Al<sub>4</sub>CuNi<sub>5</sub> (P4/mmm, No. 123)
functional: WC
N(E) within ~0.2 eV of E<sub>F</sub>: 0.458 states/eV per atom

ScSi<sub>2</sub>Ti (Amm2, No. 38)
functional: r2SCAN
magnitude of e²qQ/h at the Ti site: 4.74 MHz
position of the highest-frequency peak in the titanium NQR spectrum: 0.963 MHz

Mn<sub>2</sub>NiO<sub>6</sub>Tl<sub>2</sub> (R-3, No. 148)
functional: r2SCAN+U+rVV10
effective mass of holes in the a–b plane: 0.37 m_0
effective hole mass along the crystallographic c axis: 0.52 m_0

BBaF<sub>10</sub>P (P-62m, No. 189), conduction-band electrons
functional: r2SCAN+SOC
peak thermoelectric power factor per relaxation time at room temperature: 3.2 ×10¹⁰ W/(m K² s)
peak thermoelectric power factor per relaxation time at 600 K: 9.1 ×10¹⁰ W/(m K² s)
peak thermoelectric power factor per relaxation time at 900 K: 15 ×10¹⁰ W/(m K² s)

Dy<sub>2</sub>Rh<sub>3</sub>Si<sub>5</sub> (Ibam, No. 72)
functional: r2SCAN
calculated density: 7.92 g/cm3

Hg<sub>2</sub>PuRb<sub>2</sub>Te<sub>4</sub> (C2/m, No. 12)
functional: r2SCAN+rVV10
occupation n_4p per Rb atom: 6.0
rubidium 4p band centre (filled states only, Fermi level at zero): -12.58 eV
occupation n_5d per Hg atom: 9.9
mercury 5d band centre (filled states only, Fermi level at zero): -7.94 eV
occupation n_6d per Pu atom: 2.0
occupation n_5f per Pu atom: 5.6

AuGeSc (P6<sub>3</sub>mc, No. 186), Sc(2p3/2) photoemission peak
functional: HSE06
binding energy with respect to E<sub>F</sub>: 398.64 eV

ErNd<sub>2</sub>Se<sub>6</sub>Tl<sub>3</sub> (C2/m, No. 12)
functional: r2SCAN+rVV10
electron band mass: 0.83 m_0

NiO<sub>3</sub>V (P-1, No. 2)
functional: r2SCAN+U
⟨q<sub>Bader</sub>⟩(Ni): 1.37 e
⟨q<sub>Bader</sub>⟩(V): 2.19 e
⟨q<sub>Bader</sub>⟩(O): -1.18 e

C4H7NO6 (P21/c)
functional: r2SCAN+SOC
magnitude of the valence-band spin splitting: 0.00 meV
valence-band spin-splitting constant: 0.00 eV Å
SOC-induced conduction-band spin splitting: 0.00 meV
CB spin-splitting coefficient α: 0.00 eV Å

InIrNSr<sub>2</sub> (P4/mmm, No. 123)
functional: r2SCAN
⟨q<sub>Bader</sub>⟩(Sr): 1.34 e
⟨q<sub>Bader</sub>⟩(Ir): -0.42 e
⟨q<sub>Bader</sub>⟩(In): -0.96 e
⟨q<sub>Bader</sub>⟩(N): -1.29 e

TaMoRuCo5 (Amm2)
functional: LDA
computed band-gap energy: 0.00 eV

KTaO3 (Pm-3m)
functional: r2SCANh
G (polycrystalline average): 139 GPa
E (polycrystalline average): 344 GPa
aggregate Poisson's ratio: 0.234
C11: 476 GPa
C12: 85.9 GPa
C13: 85.9 GPa
observed: shear modulus 124 GPa, Young's modulus 316 GPa, Poisson's ratio 0.27, C11 434.4 GPa (cubic perovskite, single crystal, Brillouin scattering), C12 103 GPa (cubic, single crystal, 298 K)

sodium electro-sodalite (Al<sub>3</sub>Na<sub>4</sub>O<sub>12</sub>Si<sub>3</sub>)
functional: r2SCAN
number of electrons outside the atoms per formula unit: 0.60

CaPdSi (P21/c)
functional: r2SCAN
bulk elastic modulus: 67 GPa

germanium diphosphide (Pbam, No. 55), evaluated at temperature T = 600 K
functional: r2SCAN+rVV10
lattice thermal conductivity along the a axis within a single 100 nm grain: 2.7 W/m·K
lattice thermal conductivity along the b axis within a single 100 nm grain: 0.71 W/m·K
lattice thermal conductivity along the c axis within a single 100 nm grain: 18 W/m·K